- Al3 Ca3 Pd2 in Pnma, No. 62: r2SCAN principal EFG component V_zz at the Pd site -4.77 ×10²¹ V/m², quadrupole asymmetry parameter for palladium 0.30, Pd quadrupolar coupling magnitude 76.1 MHz, highest nuclear quadrupole resonance frequency of palladium 22.4 MHz
- bismuth monotelluride in Fm-3m, No. 225, +0.75% equibiaxial strain in (001): r²SCAN+D3(BJ) V/N 33.5 A^3/atom; vs experimental value: unstrained BiTe (Fm-3m): volume 33.85 Å³/atom (diffraction)
- Ca1 La4 S5 in I4/m, No. 87: r²SCAN+rVV10 elastic stiffness C11 175 GPa, elastic stiffness C12 46.1 GPa, elastic stiffness C13 23.8 GPa, elastic stiffness C33 202 GPa, elastic stiffness C44 26.7 GPa, elastic stiffness C66 47.4 GPa
- Al2 Ga2 Mg1 Se6 Te2 Zn1 in P-3m1, No. 164: r²SCAN+rVV10 compression modulus 35 GPa
- Ba1 Mo2 O11 Se2 in Cmc2_1, No. 36: r2SCAN compression modulus 54 GPa
- Li1 Mn1 Sb1 in P4/nmm, No. 129: r2SCAN VB1–VB2 splitting in the spin channel of the VBM 0.00 eV
- red copper oxide in P4_32_12, No. 96, (101) facet, 7.0 Å thick film: HSE06 (remark: doubtful: the cells may differ in a second way, such as a distortion that only some of them made, so their differences needn't come from the stated change) surface ionization potential 5.67 eV; vs experimental value: Cu2O (Pn-3m): surface ionisation energy 5.15 eV (photoemission threshold)
- MgCoP2O7 in P21/c: r²SCAN+U distance between the nearest phosphorus and oxygen atoms 1.50 Å, distance between the nearest magnesium and oxygen atoms 1.96 Å, distance between the nearest cobalt and oxygen atoms 2.06 Å
- Ta2Ni3Pd4 in C2/m: r2SCAN Fermi-level DOS projected onto Ta 5d orbitals (per eV per Ta atom) 0.67, Fermi-level DOS projected onto Ni 3d orbitals (per eV per Ni atom) 0.60, Fermi-level DOS projected onto Pd 4d orbitals (per eV per Pd atom) 0.19
- Ba4SeS3 in Cmmm, Se vacancy, in the growth that favours it most: r²SCAN+rVV10 with HSE06 band edges (remark: further charges may be stable) formation energy ΔE_f with the Fermi level at the center of the bandgap -1.34 eV
- TlVBr4 in C2/m: r²SCAN+U+rVV10 shifted to the HSE06 gap refractive index for 589 nm light polarised at an angle of 3° to the a-axis 2.21, refractive index for 589 nm light polarised parallel to the b-axis 2.46, RI at 589 nm (close to the ab-plane normal) 2.72
- Mo1 O6 Zn3 in R3, No. 146, +1% equibiaxial strain in (0001): PBEsol V/N 10.9 A^3/atom
- Be1 Hg1 Te2 in I-42d, No. 122, interstitial hydrogen atom, in the growth regime where the defect forms most readily: r²SCAN+rVV10 with HSE06 band edges energy of formation for net charge +1 with the electron chemical potential at the VBM 1.10 eV, energy of formation for net charge 0 with the electron chemical potential at the VBM 2.48 eV, energy of formation for net charge -1 with the electron chemical potential at the VBM 2.92 eV
- Co2 In1 Y1 in Pmma, No. 51: PET-OMat-S (machine-learned potential) formation enthalpy -0.26 eV/atom
- AuGaO2 in R-3m, at 600 K: r2SCAN third-order anharmonic force in classically sampled thermal configurations as a percent of the harmonic force 23, 4ph percentage of the scattering rate of heat-carrying modes 18, percentage contribution of tunneling to thermal conductivity 3
- wurtzite BeO in P63mc, F on O's site: PBE0 (remark: some electrons of F_O(-3) may be the host's own) metastable (3-/2-) thermodynamic transition level above the valence band edge 8.79 eV
- Cl3 I1 W1 in C2/m, No. 12: r²SCAN+U+rVV10 formation enthalpy -0.75 eV/atom
- Cr1 P1 S3 Se1 in C2/m, No. 12, evaluated at temperature T = 600 K: r²SCAN+rVV10 phononic part of the thermal conductivity 3.9 W/(m·K), lattice thermal conductivity κ_l in the absence of isotopic disorder 3.9 W/(m·K), κ_L at 100 nm grain size 2.6 W/(m·K), lattice heat diffusivity 2.1 mm²/s, C_V per unit volume 1.86 MJ/(m³ K), heat-capacity-weighted anharmonic linewidth-to-frequency ratio in percent 1.7
- Mn5 Nb1 V4 in P4/mmm, No. 123: r2SCAN mean Nb Bader volume 17.3 Å3, mean V Bader volume 11.5 Å3, mean Mn Bader volume 14.8 Å3
- Mn3AlC in Pm-3m: r2SCAN Al quadrupolar coupling magnitude 1.29 MHz, highest nuclear quadrupole resonance frequency of aluminum 0.388 MHz, principal EFG component V_zz at the C site -0.47 ×10²¹ V/m², quadrupole asymmetry parameter for carbon 0.00
- Ga4 Lu1 Y3 in Cm, No. 8: HSE06 N(E) within ~0.4 eV of E_F 0.539 states/eV per atom, frequency of the highest optical mode at Γ in the computed cell 208.8 cm⁻¹
- D03 Cu3Al, dilute limit of Ca doping: r2SCAN (remark: it replaces Al; with a chemical potential of -0.61 eV for the replaced atom) solution enthalpy referenced to the pure solute element 1.44 eV
- PdCoO2(01-12)/Cd(10-10) interface: r²SCAN+rVV10 work of separation per unit area 1.42 J m⁻², shortest interfacial contact distance 2.32 Å, contact potential difference (CPD) 1.19 eV
- Ga3 N4 Sc1 in Cm, No. 8, interstitial aluminum atom: the study of a defect (r²SCAN, against HSE06's band edges) E_form (mid-gap Fermi level, growth conditions favoring the defect) 3.01 eV, interstitial formation energy at mid-gap (elemental reference) 1.06 eV